monoclinic HfO₂ (P2₁/c, no. 14) by PET-OMAD-S (machine-learned potential) => lowest zone-center optical phonon frequency (negative if imaginary) 120.8 cm⁻¹, directionally averaged linear coefficient of thermal expansion (CTE) at 300 K 3.817 ppm/K, thermodynamic Grüneisen parameter γth at 300 K 0.721, constant-pressure heat capacity (Cp) at 300 K 57.21 J/(mol K), standard entropy at 298.15 K 56.31 J/(mol K); vs measured: linear thermal expansion coefficient = 6.5 10⁻⁶/K (monoclinic, 273 to 673 K), heat capacity = 60.3 J/(mol K) (298.15 K, evaluated compilation), standard entropy = 14.18 cal/(mol K) (monoclinic, 298 K)
CaCo6P4 (P-6m2) by DFT (r2SCAN) => E_hull 35 meV atom⁻¹, cohesive energy per atom 4.60 eV per atom, D(EF) 0.39 per eV per atom, bare linear specific-heat coefficient γb 10.0 mJ/(mol K²), density ρ 6.72 g cm⁻³
MnB₄ (Immm, no. 71) by PBEsol+DMFT => coefficient of the T-linear term in the electronic heat capacity 10.735 mJ/(mol K²)
ScNiRuAl (F4̄3m, no. 216) by DFT (r2SCAN) => E_hull 8 meV atom⁻¹, cohesive energy per atom 5.32 eV per atom, D(EF) 0.17 per eV per atom, bare linear specific-heat coefficient γb 1.64 mJ/(mol K²), density ρ 6.81 g cm⁻³
Ta6RhAu (Pm-3) by DFT (r2SCAN) => E_hull 27 meV atom⁻¹, cohesive energy per atom 7.29 eV per atom, D(EF) 0.79 per eV per atom, bare linear specific-heat coefficient γb 14.88 mJ/(mol K²), density ρ 16.62 g cm⁻³, formation energy per atom including spin-orbit coupling -0.232 eV per atom
Ta₈Nb₂Al (P1̄, no. 2) by DFT (r2SCAN) => E_hull 56 meV atom⁻¹, cohesive energy per atom 7.33 eV per atom, D(EF) 1.08 per eV per atom, bare linear specific-heat coefficient γb 28.2 mJ/(mol K²), density ρ 14.06 g cm⁻³, formation energy per atom including spin-orbit coupling -0.049 eV per atom
spinel HgAl₂S₄ by DFT (r2SCAN) => isochoric heat capacity CV at T = 50 K 32.2 J/(mol K), isochoric heat capacity CV at T = 100 K 77.7 J/(mol K), isochoric heat capacity CV at T = 200 K 133.7 J/(mol K), isochoric heat capacity CV at T = 298 K 153.3 J/(mol K), isochoric heat capacity CV at T = 600 K 168.7 J/(mol K), isochoric heat capacity CV at T = 1000 K 172.2 J/(mol K)
La₄GaSiN (Cmcm, no. 63) by DFT (r2SCAN) => E_hull 76 meV atom⁻¹, cohesive energy per atom 4.85 eV per atom, D(EF) 0.49 per eV per atom, bare linear specific-heat coefficient γb 8.12 mJ/(mol K²), density ρ 5.67 g cm⁻³
Ba6RhAu2O (P21/c) by DFT (r2SCAN) => E_hull 65 meV atom⁻¹, cohesive energy per atom 3.63 eV per atom, D(EF) 0.64 per eV per atom, bare linear specific-heat coefficient γb 15.1 mJ/(mol K²), density ρ 6.44 g cm⁻³, formation energy per atom including spin-orbit coupling -0.894 eV per atom
CaMg₂Ti₂O₇ (Cmc2₁, no. 36) by DFT (r2SCAN) => isochoric heat capacity CV at T = 50 K 18 J/(mol K), isochoric heat capacity CV at T = 100 K 74 J/(mol K), isochoric heat capacity CV at T = 200 K 175 J/(mol K), isochoric heat capacity CV at T = 298 K 227 J/(mol K), isochoric heat capacity CV at T = 600 K 277 J/(mol K), isochoric heat capacity CV at T = 1000 K 290 J/(mol K)
BeCd₂S₃ (I4̄m2, no. 119) by DFT (PBEsol) => lowest zone-center optical phonon frequency (negative if imaginary) 47.28 cm⁻¹, directionally averaged linear coefficient of thermal expansion (CTE) at 300 K 5.343 ppm/K, thermodynamic Grüneisen parameter γth at 300 K 0.640, constant-pressure heat capacity (Cp) at 300 K 132.12 J/(mol K), standard entropy at 298.15 K 177.66 J/(mol K)
Fe₄IrAl₅ (Pmmm, no. 47) by DFT (r2SCAN) => E_hull 76 meV atom⁻¹, cohesive energy per atom 4.73 eV per atom, D(EF) 0.27 per eV per atom, bare linear specific-heat coefficient γb 6.4 mJ/(mol K²), density ρ 7.24 g cm⁻³, formation energy per atom including spin-orbit coupling -0.355 eV per atom
Rb₂K(CO₃)₂ (C2/m, no. 12) by DFT (r2SCAN) => E_hull 21 meV atom⁻¹, cohesive energy per atom 4.88 eV per atom, D(EF) 0.79 per eV per atom, bare linear specific-heat coefficient γb 20.5 mJ/(mol K²), density ρ 2.97 g cm⁻³
TaTiNbAu (P4mm, no. 99) by PBEsol+DMFT => coefficient of the T-linear term in the electronic heat capacity 9.680 mJ/(mol K²)
Ac₂AgIrO₈ (P1̄, no. 2) by DFT (r2SCAN) => E_hull 72 meV atom⁻¹, cohesive energy per atom 5.13 eV per atom, D(EF) 0.08 per eV per atom, bare linear specific-heat coefficient γb 2.3 mJ/(mol K²), density ρ 8.59 g cm⁻³, formation energy per atom including spin-orbit coupling -1.826 eV per atom
TiNb2 (C2/m) by DFT (r2SCAN) => E_hull 53 meV atom⁻¹, cohesive energy per atom 5.80 eV per atom, D(EF) 1.24 per eV per atom, bare linear specific-heat coefficient γb 8.76 mJ/(mol K²), density ρ 7.31 g cm⁻³
SrW₄O₁₂ (Im3̄m, no. 229) by r²SCAN+rVV10, harmonic => edge wavenumber ratio ν_high/ν_low for the first gap in the r2SCAN lattice vibration spectrum (1 in the absence of a gap) 1.1, r2SCAN-calculated energy of zero-point motion 70.2 meV atom⁻¹, vibrational contribution to the entropy at 298 K using the r²SCAN functional 314 J/(mol K)
Ti3Ge (Pm-3n) by PBEsol+DMFT => coefficient of the T-linear term in the electronic heat capacity 17.972 mJ/(mol K²)
Rh₂Ag (P3̄m1, no. 164) by PBEsol+DMFT => coefficient of the T-linear term in the electronic heat capacity 9.732 mJ/(mol K²)
HfNb2WN4 (Pmm2) by PBEsol+DMFT => coefficient of the T-linear term in the electronic heat capacity 4.440 mJ/(mol K²)
NbCoP (Pnma) by DFT (r2SCAN) => E_hull 0.0 meV atom⁻¹, cohesive energy per atom 5.73 eV per atom, D(EF) 0.44 per eV per atom, bare linear specific-heat coefficient γb 3.12 mJ/(mol K²), density ρ 7.99 g cm⁻³
Ca2AuZn3Al4 (P-4m2) by DFT (r2SCAN) => E_hull 54 meV atom⁻¹, cohesive energy per atom 3.02 eV per atom, D(EF) 0.35 per eV per atom, bare linear specific-heat coefficient γb 8.2 mJ/(mol K²), density ρ 4.98 g cm⁻³, formation energy per atom including spin-orbit coupling -0.389 eV per atom
MgMnCu₄Al₂ (P4/mmm, no. 123) by DFT (r2SCAN) => E_hull 37 meV atom⁻¹, cohesive energy per atom 3.66 eV per atom, D(EF) 0.27 per eV per atom, bare linear specific-heat coefficient γb 5.12 mJ/(mol K²), density ρ 6.02 g cm⁻³
ordered Hf₀.₈Zr₀.₂C (I4/m, no. 87) by DFT (r2SCAN) => E_hull 3 meV atom⁻¹, cohesive energy per atom 7.99 eV per atom, D(EF) 0.12 per eV per atom, bare linear specific-heat coefficient γb 0.56 mJ/(mol K²), density ρ 11.4 g cm⁻³, formation energy per atom including spin-orbit coupling -1.067 eV per atom
MgInN (P4/nmm, no. 129) by PET-MAD, harmonic, on a structure that the potential relaxed and DFT didn't => ω_upper/ω_lower of the lowest phonon gap (MLIP, 1 if none) 1.03, zero-point vibrational energy (ZPVE) from a machine-learning interatomic potential 56.3 meV atom⁻¹, vibrational entropy at 298 K by a learned potential 76.5 J/(mol K)
Ba₈MgAg₂ (Cm, no. 8) by DFT (r2SCAN) => E_hull 59 meV atom⁻¹, cohesive energy per atom 2.21 eV per atom, D(EF) 0.85 per eV per atom, bare linear specific-heat coefficient γb 22.1 mJ/(mol K²), density ρ 4.13 g cm⁻³
amorphous Ni50Mo32W18 by DFT (r2SCAN) (remark: a learned potential made the glass; some cells are partly ordered) => total DOS at the Fermi level 0.88 per eV per atom, bare Sommerfeld coefficient 2.5 ×10⁻⁴ k_B/K per atom
TiCoCuAl (Pmmm, no. 47) by DFT (PBEsol) => lowest zone-center optical phonon frequency (negative if imaginary) 100.6 cm⁻¹, directionally averaged linear coefficient of thermal expansion (CTE) at 300 K 11.38 ppm/K, thermodynamic Grüneisen parameter γth at 300 K 1.860, constant-pressure heat capacity (Cp) at 300 K 95.12 J/(mol K), standard entropy at 298.15 K 116.76 J/(mol K)
YNi2Ga5 (Immm) by r²SCAN, quasi-harmonic to first order, at constant pressure, with the electrons' part, if any => Cp(300 K) from r2SCAN 195.2 J/(mol K)
V₂Rh₃ (Immm, no. 71), at 16 GPa by PBEsol+DMFT => coefficient of the T-linear term in the electronic heat capacity 14.610 mJ/(mol K²)
(001)-oriented ZrCo₄P₂ surface (P4₂/mnm, no. 136), 5.2 Å thick by PBEsol+DMFT => coefficient of the T-linear term in the electronic heat capacity 50.792 mJ/(mol K²)
YZr₂P₃ (Immm, no. 71) by DFT (r2SCAN) => E_hull 44 meV atom⁻¹, cohesive energy per atom 5.89 eV per atom, D(EF) 0.34 per eV per atom, bare linear specific-heat coefficient γb 4.86 mJ/(mol K²), density ρ 5.11 g cm⁻³